Calculated properties

Hf2TaNbC4 (P4/mmm, No. 123); MACE-MPA-0 (machine-learned potential); lowest Γ-point phonon frequency excluding acoustic modes (imaginary reported as negative) 111.8 cm⁻¹
ScGaAl2N4 (P-42m, No. 111), +1.2% (001) biaxial strain; PW91; lowest Γ-point phonon frequency excluding acoustic modes (imaginary reported as negative) 203.8 cm⁻¹
CaMg2Sb2 (P-3m1, No. 164), -1.5% (0001) biaxial strain; PBEsol; lowest Γ-point phonon frequency excluding acoustic modes (imaginary reported as negative) 79.42 cm⁻¹; mean κ_lat (T = 300 K) 5.410 W/m·K; lattice thermal conductivity perpendicular to the c axis at 300 K 5.282 W/m·K; c-axis lattice thermal conductivity at 300 K 5.665 W/m·K; direction-averaged lattice contribution to the thermal conductivity at 300 K with every element isotopically pure 5.468 W/m·K [experiment: unstrained CaMg2Sb2 (P-3m1): thermal conductivity 4.55 W/(m K) (polycrystal, 295 K, laser flash)]
WSiN2 (P3m1); PBEsol; lowest Γ-point phonon frequency excluding acoustic modes (imaginary reported as negative) 192.3 cm⁻¹
HfTaSi (Ima2, No. 46); MACE-MPA-0 (machine-learned potential); lowest Γ-point phonon frequency excluding acoustic modes (imaginary reported as negative) 75.96 cm⁻¹
ZnSc2S2Se2 (Cmm2); SevenNet-0+D3(BJ) (machine-learned potential); lowest Γ-point phonon frequency excluding acoustic modes (imaginary reported as negative) 68.66 cm⁻¹
In2Ge2O7 (Fd-3m); PBEsol; lowest Γ-point phonon frequency excluding acoustic modes (imaginary reported as negative) 57.27 cm⁻¹; direction-averaged optical dielectric constant 4.771; mean long-wavelength refractive index 2.184; signed birefringence (n_ε − n_ω) 0.000
Ag2In3 (P-3m1); MACE-MPA-0 (machine-learned potential); lowest Γ-point phonon frequency excluding acoustic modes (imaginary reported as negative) 47.68 cm⁻¹
Pt2GeSi (P4/mmm, No. 123); r²SCAN; lowest Γ-point phonon frequency excluding acoustic modes (imaginary reported as negative) -68.24 cm⁻¹
alpha-quartz GeO2 (P3221); rigid-ion Morse (force field); lowest Γ-point phonon frequency excluding acoustic modes (imaginary reported as negative) 102.9 cm⁻¹
OsO2 (P42/mnm); LDA; lowest Γ-point phonon frequency excluding acoustic modes (imaginary reported as negative) 156.9 cm⁻¹
KLi2Sb (Fm-3m); PBEsol; lowest Γ-point phonon frequency excluding acoustic modes (imaginary reported as negative) 123.3 cm⁻¹; direction-averaged optical dielectric constant 8.286; mean long-wavelength refractive index 2.879; signed birefringence (n_ε − n_ω) 0.000
NiCu (P4/mmm), on the lattice of IrCu; PBEsol; lowest Γ-point phonon frequency excluding acoustic modes (imaginary reported as negative) 149.2 cm⁻¹
rhombohedral germanium monoselenide, +2% biaxial (0001) strain at constant perpendicular cell length; PET-MAD-S 1.6 (machine-learned potential) (remark: doubtful: it relaxed to a cell whose proportions differ from the given one's by over 8%); lowest Γ-point phonon frequency excluding acoustic modes (imaginary reported as negative) 118.5 cm⁻¹
TaNi2 (I4/mmm); PBE; lowest Γ-point phonon frequency excluding acoustic modes (imaginary reported as negative) 170.3 cm⁻¹
WNbAlC (P-6m2, No. 187); r²SCAN; lowest Γ-point phonon frequency excluding acoustic modes (imaginary reported as negative) 67.91 cm⁻¹; phonon resistivity ρ_ph perpendicular to c at T = 300 K 17.26 μΩ cm; phonon resistivity ρ_ph parallel to c at T = 300 K 54.13 μΩ cm; λ_ep 0.411; electron MFP at 300 K 7.071 nm